DFT results

We ran r²SCAN+rVV10 on a-Si0.51P0.26Y0.23O2.015 (remark: a learned potential made the glass) and found that its high-frequency dielectric constant ε_∞ is 2.53 and its relative permittivity ε_r (static) is 6.22.
When TiPt8 on GaAs(110) is calculated with DFT-r2SCAN, the specific interfacial energy is 0.32 J/m^2.
We ran r²SCAN+rVV10 on Sr2AlSbTe5 in Cmc2_1, no. 36 and found that its electron effective mass along [100] is 0.17 m_e, its m_e*[001] is 1.3 m_e and its electron effective mass along b is 3.0 m_e.
We ran r²SCAN+rVV10 on a bilayer of Nb3SiTe6 and found that its normal traction–separation stiffness is 62.5 GPa/nm, its shear stiffness is 17.7 GPa/nm and its vertical separation Δz from the lower layer's top atom to the upper layer's bottom atom is 3.277 angstrom.
When BaCdSnP2 in R-3m, no. 166 (temperature: 600, bands: hse06, carriers: holes, doping: 19) is calculated with perturbation theory (r²SCAN), the ε_∞ (AMSET input) is 14.5.
When HfNi5P4 in Immm is calculated with DFT-r2SCAN, the Fermi-level DOS projected onto Hf 5d orbitals (per eV per Hf atom) is 0.46, the Fermi-level DOS projected onto Ni 3d orbitals (per eV per Ni atom) is 0.55 and the Fermi-level DOS projected onto P 3p orbitals (per eV per P atom) is 0.32.
When the (001) surface plane of ScSe2 in C2/m, no. 12 (film 20.9 angstroms in thickness) is calculated with DFT-HSE06, the mean NN distance is 2.546 angstrom, the geometric slab thickness excluding atomic radii is 18.82 angstrom and the shortest nearest-neighbor distance is 2.364 angstrom.
We ran DFT-r2SCAN on La3Pd2AgIn3 in P-62m, no. 189 and found that its product of resistivity and electron mean free path along the least favourable axis is 45.7 ×10⁻¹⁶ Ω m².
We ran DFT-r2SCAN on MgCuAl in Imma and found that its EFG V_zz (Mg) is 0.34 ×10²¹ V/m², its asymmetry parameter η of the Mg EFG tensor is 0.92, its magnitude of the Mg quadrupole coupling constant is 1.65 MHz, its highest zero-field quadrupole resonance frequency of the Mg nuclei is 0.442 MHz, its EFG V_zz (Cu) is -2.69 ×10²¹ V/m² and its asymmetry parameter η of the Cu EFG tensor is 0.19.
When 2H-WSe2 in P63/mmc is calculated with optB86b-vdW, the mean atomic volume is 20.6 Å^3/atom. When it is measured, the volume is 20.15 Å³/atom (diffraction).
We ran DFT-r2SCAN on CaCe(BO3)2 in R-3, no. 148 and found that its computed smallest valence-to-conduction band separation at the same k-point is 2.04 eV.
We ran DFT-r2SCAN on AgAu6Al2 in Amm2 and found that its Ag 4d electron count per atom (filled states) is 9.9, its normalized first moment of the occupied Ag 4d projected density of states about E_F is -4.37 eV, its Au 5d electron count per atom (filled states) is 9.7, its normalized first moment of the occupied Au 5d projected density of states about E_F is -4.86 eV, its Al 3p electron count per atom (filled states) is 2.4 and its normalized first moment of the occupied Al 3p projected density of states about E_F is -4.45 eV.
When Ba3Lu4O9 in R-3 is calculated with MACE-MPA-0 (machine-learned potential), the c44 is 43.94 GPa, the Poisson's ratio (Voigt–Reuss–Hill average) is 0.284, the aggregate compressional wave velocity V_P is 4.849 km s⁻¹, the transverse sound velocity v_t of the polycrystalline aggregate is 2.663 km s⁻¹ and the Θ_D (elastic) is 347.9 K.
We ran DFT-r2SCAN on ScCoBC in P4/nmm, no. 129 and found that its total magnetic moment per atom is 0.00 μB/atom.
When ScFe6Ga6 in Immm, no. 71 is calculated with DFT-r2SCAN, the product of resistivity and electron mean free path along the least favourable axis is 28.5 ×10⁻¹⁶ Ω m² and the current spin polarisation P is 70 %.
We ran DFT-r2SCAN on Sr6ZnGa3 in P21/m and found that its Fermi-level density of states is 0.89 per eV per atom.